At the r2SCAN+rVV10 level, RbNaMgCl$_4$ (P2$_1$/m, monoclinic) shows a V/N of 27.8 Å³ per atom.
At the r²SCAN level, CaLaCo (P-3m1) shows a V/N of 32.3 Å³ per atom.
According to r²SCAN, Ba$_3$Mg$_3$Ag$_8$ (Immm, orthorhombic) has a V/N of 25.4 Å³ per atom.
At the r²SCAN level, YZrSn (P4/nmm, tetragonal) shows a V/N of 26.3 Å³ per atom.
At the r2SCAN+rVV10 level, Cu$_3$Mg$_3$MnO$_8$ (C2/m, monoclinic) shows a V/N of 9.9 Å³ per atom.
According to r2SCAN+rVV10, orthorhombic BeSiN2 (Pna21) has a V/N of 8.3 Å³ per atom. In experiments on it, the volume is 8.36 Å³/atom (diffraction).
According to GGA-PBEsol, In2Al5As6Sb (R3m) has a V/N of 25.2 Å³ per atom.
At the r²SCAN level, SrRh3Ga2 (P6/mmm) shows a V/N of 17.6 Å³ per atom.
At the HSE level, Y$_2$Na$_2$S$_2$TeSe (Amm2, orthorhombic) shows a V/N of 25.0 Å³ per atom.
At the r2SCAN+rVV10 level, BaSrMnSe$_3$ (Pnma, orthorhombic) shows a V/N of 28.5 Å³ per atom.
According to r2SCAN+rVV10, PdGaF$_7$ (P$\bar{1}$, triclinic) has a V/N of 11.6 Å³ per atom.
At the r2SCAN+rVV10 level, Li$_3$H$_2$ (R$\bar{3}$m, rhombohedral) shows a V/N of 10.2 Å³ per atom.
At the HSE level, trigonal BaSi$_2$ shows a V/N of 25.4 Å³ per atom. Experimentally, BaSi2 (P-3m1) has a volume of 25.20 Å³/atom (diffraction).
According to r²SCAN, Sr$_2$ZnRhO$_6$ (P2$_1$/c, monoclinic) has a V/N of 12.2 Å³ per atom.
According to r2SCAN+SOC, Y$_3$Ag$_2$ (Cmmm, orthorhombic) has a V/N of 26.7 Å³ per atom.
At the r2SCAN+rVV10 level, Cs$_2$CdGeSe$_4$ (I$\bar{4}$2m, tetragonal) shows a V/N of 31.8 Å³ per atom.